Simulation summary

Ba2Pd3Sn5 in Ibam by r2SCAN -> plasma frequency 3.35 eV, rms Fermi velocity 5.34 ×10⁵ m/s, resistivity times mean free path 24.8 ×10⁻¹⁶ Ω m², lowest plasma frequency 3.02 eV, highest plasma frequency 3.53 eV, resistivity times mean free path along best axis 22.6 ×10⁻¹⁶ Ω m²
orthorhombic Na$_{2}$YWO$_{8}$P in Ibca by r2SCAN -> energy above hull 24 meV/atom, cohesive energy 5.86 eV/atom, density 4.23 g/cm³, formation energy with spin-orbit coupling -2.755 eV/atom
hexagonal Sn$_{2}$Al$_{6}$Mn in P$\bar{6}$2m by PBEsol -> lattice constant a 7.257 Å, lattice constant c 3.573 Å, density 4.629 g/cm³, mean distance to the nearest neighbour 2.552 Å
rhombohedral TlFrH in R$\bar{3}$m by r2SCAN+rVV10 -> sunlight absorbed by an opaque piece 61 %, daylight through a 10 nm film 55 %, width of hyperbolic range 0.00 eV, mean interband ε2 from 800 to 2500 nm 15
tetragonal ZnAgZr$_{2}$ in P4/mmm by r2SCAN -> shear modulus 31.2 GPa, Young's modulus 85.4 GPa, Poisson ratio 0.37, density 7.75 g/cm³, hydrostatic bulk modulus 108 GPa, universal anisotropy index 2.8
trigonal AlGa$_{2}$AsSb$_{2}$ in P3m1 by LAK -> calculated band gap 0.00 eV
tetragonal Cd$_{4}$MgSeS$_{4}$ in I$\bar{4}$ by PBEsol -> static dielectric constant 9.3
Ag6AlGa3 in Cm by PBEsol (remark: doubtful) -> density of states within about 0.2 eV of the Fermi level 0.334 states/eV per atom
tetragonal ZnCuAgSiTe$_{4}$ in I$\bar{4}$ by HSE06 + SOC -> undoped Seebeck coefficient with scattering by density of states (600 K) -295 μV/K, undoped Seebeck coefficient with scattering by density of states (900 K) -240 μV/K
LaIr2 in Fd-3m by HSE06 -> volume 18.8 Å³ per atom; vs experiment: volume = 18.92 Å³/atom (diffraction)
rhombohedral PaHICl in R3m by r2SCAN+rVV10 -> calculated layer band gap 0.00 eV, calculated layer gap of one spin 3.63 eV
cubic IrLaF$_{6}$ in Fm$\bar{3}$m by r2SCAN -> field gradient Vzz (La) 0.00 ×10²¹ V/m², field gradient Vzz (Ir) 0.00 ×10²¹ V/m², field gradient Vzz (F) 15.1 ×10²¹ V/m², field gradient's asymmetry (F) 0.00
monoclinic BiBa$_{6}$B$_{3}$S$_{12}$ in P2$_{1}$/c by LDA -> lattice constant a 12.620 Å, lattice constant b 20.708 Å, lattice constant c 8.135 Å, cell angle β 101.38 degrees
C18H18N4O8S2Zn in P-1 by r2SCAN+rVV10 -> energy above hull 196 meV/atom, cohesive energy 4.92 eV/atom, density 1.89 g/cm³
orthorhombic MgBaTe$_{2}$ in Pnma, K$_\text{Ba}$ center, in the growth that favours it most by r2SCAN+rVV10 with HSE06 band edges (remark: further charges may be stable) -> formation energy with Fermi level in mid gap -0.33 eV
tetragonal RuCaO$_{4}$ in I4$_{1}$/a, +0.5% biaxial strain in the (001) plane by MACE-MPA-0 (machine-learned potential) -> lowest optical phonon at the zone centre (negative if imaginary) 77.43 cm⁻¹
orthorhombic Zn$_{5}$Cu$_{2}$La in Immm by r2SCAN -> width of hyperbolic range 0.00 eV, mean interband ε2 from 800 to 2500 nm 49
tetragonal Ga$_{2}$V$_{2}$Nb in P4/mbm, neutral vanadium-on-Nb antisite defect, 30-atom cell, from the pure elements by SOGGA11 (remark: doubtful: it includes the strain energy of another functional's geometry) -> formation energy 0.04 eV
trigonal Zr$_{2}$Se$_{3}$ in P$\bar{3}$1c by r2SCAN -> resistivity times mean free path along worst axis 141 ×10⁻¹⁶ Ω m²
tetragonal PdRb$_{2}$F$_{4}$ in P4/mmm, at 300 K by r2SCAN -> frequency below which heat is carried (50%) 36 cm-1, frequency below which heat is carried (90%) 102 cm-1
stillwellite-type BaBPO$_{5}$ by r2SCAN -> highest phonon frequency 1249 cm-1, highest longitudinal phonon frequency at gamma 1249 cm-1, mean phonon frequency 528 cm-1, Debye temperature of the mean phonon frequency 1014 K, widest phonon gap 44 cm-1, zero point energy 98.3 meV/atom
tetragonal Hf$_{3}$Ba$_{4}$O$_{10}$ in I4/mmm, negative charge carriers (e⁻) by HSE06 + SOC -> Seebeck coefficient at 300 K (doping 1e+18 per cm³) -483 μV/K, Seebeck coefficient at 300 K (doping 1e+19 per cm³) -292 μV/K, Seebeck coefficient at 300 K (doping 1e+20 per cm³) -152 μV/K, Seebeck coefficient at 300 K (doping 1e+21 per cm³) -45 μV/K
WPt9Al2 in P4/mmm, neutral Al vacancy, Al-rich by r2SCAN -> unrelaxed formation energy 2.94 eV, change of net moment 0.0 μB
monoclinic Sr$_{2}$Pb$_{2}$Cu$_{3}$CmO$_{8}$ in P2/m by r2SCAN -> distance to the next valence band of its spin 0.02 eV